Computed values

formula  symmetry  case  measured  theory  theoretical band gap [eV]
NiTaNb2W4  C2/m  -  -  rVV10  0.00
Cs2HfTe3  Cmcm  -  -  HSE06  1.59
FeBiTe  P21/c  -  -  LDA (VWN)  0.15
NbMoGe2  P3m1  -  -  LDA  0.00
SrSn3Ti4O12  Amm2  4 GPa  -  GW (G0W0@r²SCAN)  2.59
Ba3CaAg4Se2Te2F4  I4mm  (001) biaxial strain, ε∥ = +2.4%, ε⊥ = 0  -  HSE06  1.85
IrCoRhAl4  Amm2  -2% (001) biaxial strain  -  HSE06  0.00
LaLuO3  R-3  -  LaLuO3 (Pnma): optical gap 5.6 eV (at an unstated temperature, on a single crystal)  r²SCAN  4.31
Sr3Mn2WO9  P-3m1  -  -  r²SCAN  0.00
Ba24YTh6PaS56  Amm2  -  -  HSE06  2.62
C13H9BF2N2O  Cc  -  -  HSE06  2.34
MoF3  C2/m  -  -  PBEsol+DMFT  0.52
RbKTa2O6  R3m  -  -  DD-RSH-CAM with spin-orbit coupling  4.60
CaLa2HfO6  R3  -  -  revPBE0+SOC  6.93
Sr4Ca4Co7FeO24  Cm  -  -  r²SCAN+U  0.00
ThTaN3  Pm-3m  -  -  HSE06  0.90
BaBF5  Pmn21  (100) slab, 7.4 Å slab  -  HSE06  8.12
LaZnZr2N4  Cmcm  -  -  HSE06  0.00
C2H8MnN2O4Te2  P21/c  8 GPa  -  HSE06  2.48
Eu2AsI  R-3m  -  -  HSE06  0.91
BiSc3N2  P63/mmc  -  -  HSE06  0.00
rhombohedral CsGeBr3  R3m  on the r2SCAN+rVV10 structure  -  CAM-B3LYP  4.06
SnTe3  P4/mmm  -  -  HSE06  0.00
Zn2C  P63/mmc  -  -  HISS  0.00